Computed values

r²SCAN gives perovskite barium uranate(IV) (Pnma) a theoretical density of 8.15 g/cm³, an E_hull (compound itself excluded from the hull) of -31 meV/atom and a cohesive energy E_c of 6.62 eV per atom. In the lab, BaUO3 (cubic perovskite, Pm-3m) shows a density of 8.25 g/cm³.
HSE06 + spin-orbit coupling gives ScNbIr₂Sb₂ (Pmn2₁) an undoped Seebeck coefficient at 600 K in the density-of-states scattering model of -125 uV/K and an undoped Seebeck coefficient at 900 K in the density-of-states scattering model of -38 uV/K.
r²SCAN predicts that Ce6CdSi2S14 (P3) has a depth of the other spin channel's band edge below the valence band maximum of 1.18 eV and a fully spin-polarised energy range at the bottom of the conduction band of 0.26 eV.
r2SCAN+rVV10 and r2SCAN predicts that BaGa₂Se₄ (Cccm) has a Raman shift of the strongest line of 199 cm-1, a percentage of the total Raman spectral area in the strongest line of 29, a scattering efficiency of the strongest Raman line of 1400 ×10⁻⁹ per cm per sr, a total Raman scattering efficiency S of 4900 ×10⁻⁹ per cm per sr and an average high-frequency dielectric constant ε_∞ of 5.50.
r2SCAN+rVV10 with HSE06 band edges gives the cubic CoSi(111)/hexagonal SrTa₄O₁₁(112̄0) interface (remark: this method failed a lab check: a barrier's change between two metals on one substrate) a Φ_Bn of 1.17 eV and a Φ_Bp of 3.75 eV.
GW (G0W0@HSE06) predicts that La₄Ti₃O₁₂ (R3̄) (+1.6% biaxial strain in the (0001) plane, other dimensions held) has a calculated E_gap of 4.89 eV. Experiment gives La4Ti3O12 (R-3) an optical gap of 3.9 eV (at an unstated temperature, from a diffuse-reflectance Tauc plot, on a powder).
HSE gives the point defect Oᵢ in Bi₆ZnO₇(PO₄)₂ (C2) (remark: further charges may be stable) a (3+/2+) thermodynamic transition level above the valence band edge of 0.69 eV, a (3+/2+) thermodynamic transition level below the conduction band edge of 3.37 eV, a (2+/0) thermodynamic transition level above the valence band edge of 1.02 eV, a (2+/0) thermodynamic transition level below the conduction band edge of 3.03 eV, a (0/2-) thermodynamic transition level above the valence band edge of 1.56 eV and a (0/2-) thermodynamic transition level below the conduction band edge of 2.50 eV.
HSE predicts that C₄H₇N₃O (P2₁/c) has a calculated minimum direct band gap of 6.37 eV and a calculated energy gap including spin-orbit interaction of 6.37 eV.
r2SCAN+D3(BJ) gives AgAuS (Ima2) a cell volume per atom of 22.2 A^3/atom.
r²SCAN predicts that chalcopyrite zinc germanium diarsenide (I4̄2d) (-2% uniaxial strain along [100]) has a strain energy of 2.219 meV/atom and a tension-positive uniaxial stress of -1.550 GPa.
r2SCAN+rVV10 gives Ba₂AcNpS₆ (P2₁/c) a Np 5f orbital occupancy per atom of 3.9, a VBM-referenced center of mass of the occupied Np 5f partial DOS of -1.09 eV, a S 3p orbital occupancy per atom of 4.8 and a VBM-referenced center of mass of the occupied S 3p partial DOS of -1.77 eV.
r²SCAN predicts that BaCa₂LaAu (P4/mmm) has a formation enthalpy of -0.31 eV per atom.
r²SCAN gives ordered CuSb₀.₅As₀.₅ (Amm2) a plasma frequency of 5.96 eV, a Fermi-surface rms average of v_F of 8.27 ×10⁵ m/s, a bulk resistivity × electron mean free path of 12.8 ×10⁻¹⁶ Ω m², a minimum plasma frequency of 3.00 eV, a highest plasma frequency ω_p in any direction of 7.64 eV and a best-axis ρλ of 8.30 ×10⁻¹⁶ Ω m².
HSE06 on a learned potential's paths predicts that migration of the sulfur interstitial in indium(II) sulfide (Pnnm) (path: the easiest) has a migration energy barrier of 1.04 eV.
r²SCAN predicts that Ni7P3 (R-3) has a volume-specific absorption cross-section σ_abs/V of a small sphere in H₂O (400–700 nm) of 18 μm²/μm³ and a volume-specific absorption cross-section σ_abs/V of a small sphere in H₂O (700–1350 nm) of 5.4 μm²/μm³.
r2SCAN+rVV10 predicts that hexagonal Na₃Sb(0001) with a high-temperature BaSiO₃(001) overlayer has an ideal work of separation (W_sep) of 0.666 J/m², a shortest film–substrate distance of 2.16 Å and an interface dipole Δ of -0.352 eV.